Simulation summary

Task: estimate the DFT (PBEsol) result for β-molybdenum monoboride.
Answer: electron-phonon coupling constant λ 0.562 and electrons' mean free path at 300 K 6.393 nm

Task: estimate the r²SCAN+rVV10 result for MnCsO2 in Cmcm.
Answer: bulk modulus 35 GPa

Task: estimate the DFT (PBEsol) result for zinc-blende ZnS in F-43m (uniaxial strain ∥ [111]: +0.5%) (remark: without LO-TO splitting).
Answer: highest zone-center phonon 280 cm-1
As measured, unstrained ZnS (F-43m) has a highest zone-centre phonon of 278 cm⁻¹ (at 16 K, by Raman scattering).

Q: What does r²SCAN+rVV10 give for AgFrAt2 in P4/nmm?
A: The density is 6.89 g/cm³.

Task: estimate the PET-OMAD-S (machine-learned potential) result for Al3AsSb2 in P3m1 (uniaxial strain ∥ [0001]: -3%).
Answer: energy relative to the unstrained cell 7.280 meV/atom and uniaxial stress, positive in tension -2.846 GPa

Task: estimate the hybrid DFT (HSE06) result for LiBaCoH6 in R3m.
Answer: calculated band gap 4.34 eV

Q: What does DFT (r2SCAN) give for OsNiTi2P2 in Pmc21?
A: The magnetic moment is 0.00 μB/atom.

Task: estimate the DFT-LDA result for VTiSi2 in P4/mmm (remark: without LO-TO splitting).
Answer: highest zone-center phonon 452 cm-1

Q: What does PET-OMAD-S (machine-learned potential) give for Sr3NSb in Pm-3m (fixed Ca3NSb cell)?
A: The lowest optical phonon at the zone centre (negative if imaginary) is 83.50 cm⁻¹.

Q: What does DFT (r2SCAN) give for Co3Th in R-3m?
A: The formation energy is -0.04 eV/atom.

Task: estimate the DFT (r2SCAN) result for Cs2SiF6 (caesium hexafluorosilicate) in Fm-3m (remark: without LO-TO splitting).
Answer: highest zone-center phonon 718 cm-1
Measurements on it find a highest zone-centre phonon of 723 cm⁻¹ (powder, infrared absorption in Nujol mull).

Task: estimate the DFT (PBEsol) result for Ga3P2N in I-4m2.
Answer: elastic constant C33 151.7 GPa, elastic constant C44 75.20 GPa, Poisson's ratio (Hill average) 0.258, Vickers hardness (empirical estimate) 9.175 GPa, longitudinal speed of sound in a polycrystal 6.306 km/s and transverse speed of sound in a polycrystal 3.600 km/s

Q: What does DFT (PBEsol) give for Ag in Fm-3m?
A: The bulk modulus is 120 GPa.
In the lab, Ag (Fm-3m) shows a bulk modulus of 104 GPa (single crystal, 300 K, ultrasonic pulse-echo).

Q: What does DFT (PBE) give for GaZr3 in I-4?
A: The calculated band gap is 0.00 eV.

Task: estimate the r²SCAN+rVV10 result for Nb3Na2RbO9 in Cm.
Answer: formation energy -2.75 eV/atom

Q: What does DFT (PBEsol) give for the (100) surface of Ta2O5 in Cmmm (3.9 Å film)?
A: The calculated smallest direct gap is 3.002 eV.
Experiment gives bulk Ta2O5 (Amm2) a band gap of 4.0 eV (powder, diffuse reflectance).